Computed values

With hybrid DFT (HSE06), we obtain for BNaS2 (space group R-3c, no. 167) a calculated VBM–CBM gap of 3.49 eV.

With DFT (PBEsol), we obtain for F6In2RbY (space group R3, no. 146) (P = 3 GPa) a calculated VBM–CBM gap of 3.10 eV.

With an optimally tuned hybrid with spin-orbit coupling, we obtain for K2LiO9Sb3 (space group P-3, no. 147) a calculated VBM–CBM gap of 5.36 eV.

With GW (G0W0@r²SCAN), we obtain for BiO3Y3 (space group C2/m, no. 12) a calculated VBM–CBM gap of 1.04 eV.

Calculations on ordered Zn0.2Hg0.8Se (space group I-4, no. 82) with HISS+SOC yield a calculated VBM–CBM gap of 0.50 eV.

Calculations on Sm4Si2O7S3 (space group I41/amd) with hybrid DFT (HSE06) (remark: 4f levels left out) yield a calculated VBM–CBM gap of 3.61 eV.

With rVV10, we obtain for pyrite-type SiAs2 (space group Pa-3) a calculated VBM–CBM gap of 0.00 eV.

Experimentally, C4H10N2O4 (P212121) at ambient pressure has an optical gap of 5.1 eV (single crystal, UV-vis absorbance and diffuse reflectance edge). With DD-r²SCANH, we obtain for C4H10N2O4 (space group P212121, no. 19) (P = 8 GPa) a calculated VBM–CBM gap of 8.60 eV.